{"formula": "monoclinic Li2NiP2O7", "sg": "P2_1, #4", "xc": "r2SCAN+U", "Néel temperature [K]": 7.3, "mean-field critical temperature [K]": 11, "Weiss temperature θ_W [K]": -10, "magnon bandwidth [meV]": 3.0, "highest magnon speed [km/s]": 1.7, "magnon velocity (minimum) [km/s]": 0.58}
{"formula": "Ruddlesden-Popper Sr3Fe2O6", "xc": "r2SCAN", "Néel temperature [K]": 426, "mean-field critical temperature [K]": 835, "Weiss temperature θ_W [K]": -798, "magnon bandwidth [meV]": 94, "highest magnon speed [km/s]": 39}
{"formula": "fergusonite gadolinium orthoniobate", "xc": "r2SCAN", "Néel temperature [K]": 2.1, "mean-field critical temperature [K]": 3.4, "Weiss temperature θ_W [K]": -3.7, "magnon bandwidth [meV]": 0.25, "highest magnon speed [km/s]": 0.11, "magnon velocity (minimum) [km/s]": 0.07, "observed": "Néel temperature = 1.67 K"}
{"formula": "tetragonal ScCrRh6", "sg": "P4/mmm, #123", "xc": "r2SCAN", "Néel temperature [K]": 538, "mean-field critical temperature [K]": 659, "magnon bandwidth [meV]": 255, "highest magnon speed [km/s]": 84}